Computed values

CuNiO2 [C2/m] was studied in r²SCAN+U shifted to the HSE06 gap, where its 589 nm refractive index along an indicatrix axis inclined at 12° to a equals 2.13, its refractive index at 589 nm for light polarized along b equals 2.61 and its index of refraction at 589 nm for light polarized 15° from the c-axis equals 2.62.
Hf3MnN [Cmcm] was studied in DFT-r2SCAN, where its shear modulus G equals 89.1 GPa, its elastic modulus (E) equals 219 GPa, its Poisson's ratio equals 0.23, its ρ equals 12.2 g/cc, its modulus of hydrostatic compression equals 136 GPa and its universal anisotropic index equals 0.15.
Within DFT-r2SCAN, ZrMg6S8 [No. 225] (remark: without LO-TO splitting) is found to have a highest-frequency Γ mode without LO–TO splitting of 360 1/cm.
Within DFT-r2SCAN, B3AsO6 [No. 5] is found to have a calculated smallest direct gap of 5.48 eV.
Cu2Pt3Pd [No. 164] was studied in DFT-r2SCAN, where its maximum ρλ over the transport axes equals 16.7 ×10⁻¹⁶ Ω m² and its degree of transport spin polarisation equals 0.0 %.
Within DFT-HSE06, ordered Zn0.4Cd0.2Hg0.4Se0.4Te0.6 [No. 1] (ordering with Cm symmetry, 46% of pairs unlike) (remark: doubtful: it includes the strain energy of another functional's geometry) is found to have an energy measured from that of the Cm ordering with an unlike-pair fraction of 54% of 0.090 meV per atom.
ordered GaP0.8Sb0.2 [No. 44] was studied in DFT (LDA), where its lowest zone-center optical phonon frequency (negative if imaginary) equals 55.26 1/cm.
A S antisite on the Si site (S_Si) in Ag10Si3S11 [No. 2] (most favourable growth environment for this defect, position 2i, (x, y, z) = (0.3, 0.51, 0.3)) was studied in r²SCAN with HSE06 band edges (remark: further charges may be stable), where its energy of formation for net charge 0 with the electron chemical potential at the VBM equals 2.00 eV, its energy of formation for net charge -1 with the electron chemical potential at the VBM equals 2.94 eV and its energy of formation for net charge -2 with the electron chemical potential at the VBM equals 4.10 eV.
Within r²SCAN with HSE06 band edges, Fe on Sn's site in SnTe3O8 [Ia-3] (remark: further charges may be stable) is found to have a charge-state transition level (-1/+1) referenced to the VBM of 1.34 eV, a charge-state transition level (-1/+1) under the CBM of 3.31 eV, a charge-state transition level (-2/-1) referenced to the VBM of 3.73 eV and a charge-state transition level (-2/-1) under the CBM of 0.93 eV.
Within DFT-r2SCAN, Pt9Si2Sb [No. 123] is found to have a 5d orbital population per Pt atom (occupied states) of 9.0, a Pt 5d-band center vs. EF (occupied states) of -3.99 eV, a 3p orbital population per Si atom (occupied states) of 2.6, a Si 3p-band center vs. EF (occupied states) of -6.08 eV, a 5s orbital population per Sb atom (occupied states) of 1.7 and a Sb 5s-band center vs. EF (occupied states) of -10.75 eV.
Nd on Ag's site in AgCu2PS4 [Pmn21] was studied in r²SCAN with HSE06 band edges (remark: further charges may be stable), where its E_ZPL (electron capture, initial charge +2) equals 1.25 eV, its relaxation energy E_rel (electron capture, initial charge +2) equals 0.36 eV, its average phonon energy for electron capture in charge state +2 equals 17 meV, its lower bound on the electron–phonon coupling strength (Huang–Rhys S) for electron capture at defect charge +2 equals 21.2, its classical electron capture barrier for charge state +2 equals 0.55 eV and its photoluminescence peak energy for radiative recombination of a conduction-band electron with the defect in charge state +2 equals 0.89 eV.
Within DFT-r2SCAN, lithium oxide (Li2O) [No. 136] (-3.6% biaxial strain parallel to (110), zero out-of-plane strain) is found to have a lowest zone-center optical phonon frequency (negative if imaginary) of 107.9 1/cm, an average high-frequency dielectric constant of 2.812 and a directionally averaged long-wavelength refractive index of 1.677. Experimentally, unstrained Li2O (Fm-3m) has an electronic permittivity of 2.68 (infrared reflectivity). Experimentally, unstrained Li2O (antifluorite (C1), Fm-3m) has a refractive index of 1.644 (at 589 nm).
NbTiSe4 [No. 12] was studied in r²SCAN+rVV10, where its shear modulus G equals 28.6 GPa, its elastic modulus (E) equals 69.7 GPa, its Poisson's ratio equals 0.22, its ρ equals 5.73 g/cc, its modulus of hydrostatic compression equals 34.7 GPa and its universal anisotropic index equals 2.7.
Within DFT-r2SCAN, Zr5Mn4Ir [P4/mmm] is found to have a nearest-neighbour Zr–Ir distance of 2.84 Å and a nearest-neighbour Zr–Mn distance of 2.93 Å.
Within PET-OMat, harmonic, on a structure that the potential relaxed and DFT didn't, AuMnSi2 [No. 129] is found to have a lowest Γ-point optical phonon frequency from a machine-learned potential (negative if imaginary) of 7 1/cm, a highest zone-centre mode wavenumber from an ML force field neglecting LO/TO splitting of 485 1/cm, a lowest vibrational wavenumber among modes that double the unit cell (machine-learned force field, negative when imaginary) of -127 1/cm, a MLIP minimum phonon frequency ω_min (negative if imaginary, otherwise 0) of -127 1/cm and a maximum phonon frequency (machine-learning potential) of 485 1/cm.
Free holes in VNbBaO6 [No. 143] was studied in r²SCAN+SOC, where its absolute Seebeck coefficient S(T = 600 K) at doping level N = 1e+18 cm⁻³ equals 772 uV/K, its absolute Seebeck coefficient S(T = 600 K) at doping level N = 1e+19 cm⁻³ equals 574 uV/K, its absolute Seebeck coefficient S(T = 600 K) at doping level N = 1e+20 cm⁻³ equals 380 uV/K and its absolute Seebeck coefficient S(T = 600 K) at doping level N = 1e+21 cm⁻³ equals 207 uV/K.